1. a-Ga0.1Ge0.3Se0.6: r²SCAN+rVV10 (remark: a learned potential made the glass) vibrational entropy at 300 K 4.74 k_B per atom, zero-point energy 27.6 meV/atom
2. V2S3 [R-3c]: PBEsol+DMFT electronic heat capacity coefficient γ 6.825 mJ/(mol K²)
3. Sc6GeTe2Se3 [C2/m]: DFT (r2SCAN) energy above hull 36 meV/atom, cohesive energy 4.88 eV/atom, states at Fermi level 0.49 per eV per atom, unenhanced Sommerfeld coefficient 13.9 mJ/(mol K²), density 5.19 g/cm³, formation energy with spin-orbit coupling -1.524 eV/atom
4. intermetallic Fe3Al2Pb [P-3m1]: PBEsol+DMFT electronic heat capacity coefficient γ 36.786 mJ/(mol K²)
5. CdIn4P4S [R3m]: r²SCAN+rVV10 vibrational entropy (50 K) 52 J/(mol K), vibrational entropy (100 K) 125 J/(mol K), vibrational entropy (200 K) 244 J/(mol K), vibrational entropy (298 K) 330 J/(mol K), vibrational entropy (600 K) 495 J/(mol K), vibrational entropy (1000 K) 621 J/(mol K)
6. lanthanum cobalt copper nitride La2CoCuN [P4/mmm]: DFT (r2SCAN) energy above hull 114 meV/atom, cohesive energy 4.83 eV/atom, states at Fermi level 0.60 per eV per atom, unenhanced Sommerfeld coefficient 7.10 mJ/(mol K²), density 6.96 g/cm³
7. barium neptunium fluoride BaNp2F11 [Ibam]: DFT (r2SCAN) energy above hull 3 meV/atom, cohesive energy 5.34 eV/atom, states at Fermi level 0.74 per eV per atom, unenhanced Sommerfeld coefficient 24.6 mJ/(mol K²), density 4.95 g/cm³, formation energy with spin-orbit coupling -3.905 eV/atom
8. WFeP [P21/m]: DFT (r2SCAN) energy above hull 46 meV/atom, cohesive energy 5.60 eV/atom, states at Fermi level 0.64 per eV per atom, unenhanced Sommerfeld coefficient 4.50 mJ/(mol K²), density 12.53 g/cm³, formation energy with spin-orbit coupling -0.244 eV/atom
9. ZnAl4As4Se [R3m]: DFT (r2SCAN) volume at 300 K 23.01 Å³/atom, density at 300 K 3.98 g/cm³, static bulk modulus 73 GPa, bulk modulus at 0 K 72 GPa, bulk modulus at 300 K 72 GPa, heat capacity at constant pressure at 300 K 224 J/(mol K)
10. intermetallic BaCa6 [C2/m]: DFT (r2SCAN) energy above hull 16 meV/atom, cohesive energy 2.06 eV/atom, states at Fermi level 0.98 per eV per atom, unenhanced Sommerfeld coefficient 16.24 mJ/(mol K²), density 1.95 g/cm³
11. aluminum nitride AlN: DFT (r2SCAN) isochoric heat capacity (50 K) 0.8 J/(mol K), isochoric heat capacity (100 K) 5.6 J/(mol K), isochoric heat capacity (200 K) 19.0 J/(mol K), isochoric heat capacity (298 K) 29.6 J/(mol K), isochoric heat capacity (600 K) 43.0 J/(mol K), isochoric heat capacity (1000 K) 47.2 J/(mol K); vs observed: heat capacity = 30 J/(mol K) (wurtzite, 300 K)
12. calcium platinum germanide CaPt2Ge2 [C2/m]: DFT (r2SCAN) energy above hull 23 meV/atom, cohesive energy 5.06 eV/atom, states at Fermi level 0.30 per eV per atom, unenhanced Sommerfeld coefficient 3.50 mJ/(mol K²), density 10.01 g/cm³, formation energy with spin-orbit coupling -0.801 eV/atom
13. ScTi4S8 [R-3m]: a learned potential, quasi-harmonic to first order, at constant pressure, without any electrons' part, on a structure that the potential relaxed and DFT didn't heat capacity at constant pressure at 300 K by a learned potential 291 J/(mol K)
14. VZr2S3Se3 [P3m1]: PBEsol+DMFT electronic heat capacity coefficient γ 66.942 mJ/(mol K²)
15. Co2RhAl3 [P4/mmm]: DFT (r2SCAN) energy above hull 8 meV/atom, cohesive energy 5.02 eV/atom, states at Fermi level 0.21 per eV per atom, unenhanced Sommerfeld coefficient 3.00 mJ/(mol K²), density 6.95 g/cm³
16. scandium manganese gold carbide Sc2MnAuC [P4/mmm]: DFT (r2SCAN) energy above hull 0.0 meV/atom, cohesive energy 5.15 eV/atom, states at Fermi level 0.33 per eV per atom, unenhanced Sommerfeld coefficient 3.85 mJ/(mol K²), density 7.35 g/cm³, formation energy with spin-orbit coupling -0.700 eV/atom
17. Ir [P42/mnm]: DFT (r2SCAN) energy above hull 153 meV/atom, cohesive energy 6.97 eV/atom, states at Fermi level 1.20 per eV per atom, unenhanced Sommerfeld coefficient 2.84 mJ/(mol K²), density 22.12 g/cm³, formation energy with spin-orbit coupling 0.147 eV/atom; vs observed: Ir (Fm-3m): cohesive energy = 690 kJ/mol (298 K, enthalpy of atomisation); Ir (cubic, Fm-3m): density = 22.5 g/cm³; Ir (fcc, Fm-3m): Sommerfeld coefficient = 3.2 mJ/(mol K²)
18. intermetallic VCoRh [Cm]: DFT (r2SCAN) energy above hull 64 meV/atom, cohesive energy 5.18 eV/atom, states at Fermi level 0.67 per eV per atom, unenhanced Sommerfeld coefficient 4.77 mJ/(mol K²), density 9.38 g/cm³
19. SrCaMgSbP [Cmc21]: r²SCAN+rVV10 vibrational entropy (50 K) 18.5 J/(mol K), vibrational entropy (100 K) 58.5 J/(mol K), vibrational entropy (200 K) 124.5 J/(mol K), vibrational entropy (298 K) 169.5 J/(mol K), vibrational entropy (600 K) 254.0 J/(mol K), vibrational entropy (1000 K) 317.0 J/(mol K)
20. pyrite-type NiP2: PET-OMAD-S (machine-learned potential) lowest optical phonon at the zone centre (negative if imaginary) 147.0 cm⁻¹, mean linear thermal expansion coefficient at 300 K 8.634 10⁻⁶/K, mean Grüneisen parameter at 300 K 1.579, heat capacity at constant pressure at 300 K 63.51 J/(mol K), entropy at 298.15 K 59.94 J/(mol K); vs observed: heat capacity = 66.96 J/(mol K) (cubic pyrite type, ceramic, 303.64 K, calorimetry with 4He cooling); NiP2 (C2/c): standard entropy = 73.3 J/(mol K) (298 K)
21. Sc2SbAs [R-3m]: PET-OMAD-S (machine-learned potential) lowest optical phonon at the zone centre (negative if imaginary) 140.7 cm⁻¹, mean linear thermal expansion coefficient at 300 K 10.90 10⁻⁶/K, thermal expansion coefficient across the c axis at 300 K 15.59 10⁻⁶/K, thermal expansion coefficient along the c axis at 300 K 1.518 10⁻⁶/K, mean Grüneisen parameter at 300 K 1.421, heat capacity at constant pressure at 300 K 95.32 J/(mol K)
22. B26Ta14Zr60 metallic glass: DFT (r2SCAN) (remark: a learned potential made the glass) states at Fermi level 0.78 per eV per atom, bare Sommerfeld coefficient 2.2 ×10⁻⁴ k_B/K per atom
23. La4MnSi3O13 [P63]: r²SCAN+U isochoric heat capacity (50 K) 67 J/(mol K), isochoric heat capacity (100 K) 178 J/(mol K), isochoric heat capacity (200 K) 311 J/(mol K), isochoric heat capacity (298 K) 384 J/(mol K), isochoric heat capacity (600 K) 475 J/(mol K), isochoric heat capacity (1000 K) 504 J/(mol K)
24. Ni4GaGe3 [Pmc21]: DFT (r2SCAN) energy above hull 20 meV/atom, cohesive energy 4.41 eV/atom, states at Fermi level 0.40 per eV per atom, unenhanced Sommerfeld coefficient 7.60 mJ/(mol K²), density 8.20 g/cm³
25. B3C17 [R-3]: r²SCAN, harmonic ratio of the lowest phonon gap's upper edge to its lower (1 if there is no gap) by r2SCAN 1.01, zero-point energy by r2SCAN 167.6 meV per atom, vibrational entropy at 298 K by r2SCAN 64 J/(mol K)
26. VTi3C3N (11-20) surface [R3m], 4.5-Å-thick slab: PBEsol+DMFT electronic heat capacity coefficient γ 9.488 mJ/(mol K²)
27. PtSe2 [Fd-3m]: PET-OMAD-S (machine-learned potential) lowest optical phonon at the zone centre (negative if imaginary) 63.15 cm⁻¹, mean linear thermal expansion coefficient at 300 K 6.828 10⁻⁶/K, mean Grüneisen parameter at 300 K 0.433, heat capacity at constant pressure at 300 K 70.92 J/(mol K), entropy at 298.15 K 104.40 J/(mol K); vs observed: PtSe2 (Cd(OH)2 type, P-3m1): linear thermal expansion coefficient = 5.7 10⁻⁶/K (powder, along a, 293 to 1219 K, high-temperature X-ray diffraction)
28. yttrium tin telluride Y4SnTe3 [Cmmm]: r²SCAN+rVV10 energy above hull 4 meV/atom, cohesive energy 5.00 eV/atom, states at Fermi level 0.36 per eV per atom, unenhanced Sommerfeld coefficient 6.72 mJ/(mol K²), density 6.06 g/cm³, formation energy with spin-orbit coupling -1.455 eV/atom
29. intermetallic La6RuRh2Pd [R3]: DFT (r2SCAN) energy above hull 43 meV/atom, cohesive energy 5.06 eV/atom, states at Fermi level 0.53 per eV per atom, unenhanced Sommerfeld coefficient 12.5 mJ/(mol K²), density 6.96 g/cm³
30. tungsten manganese germanide WMn2Ge [P4/mmm]: PBEsol+DMFT electronic heat capacity coefficient γ 5.740 mJ/(mol K²)
31. Fe2Ni [Cmcm]: DFT (r2SCAN) isochoric heat capacity (50 K) 11.1 J/(mol K), isochoric heat capacity (100 K) 37.8 J/(mol K), isochoric heat capacity (200 K) 61.5 J/(mol K), isochoric heat capacity (298 K) 68.4 J/(mol K), isochoric heat capacity (600 K) 73.2 J/(mol K), isochoric heat capacity (1000 K) 74.1 J/(mol K)
32. YFeCo2 [R-3m]: DFT (r2SCAN) energy above hull 49 meV/atom, cohesive energy 4.68 eV/atom, states at Fermi level 0.63 per eV per atom, unenhanced Sommerfeld coefficient 5.96 mJ/(mol K²), density 7.31 g/cm³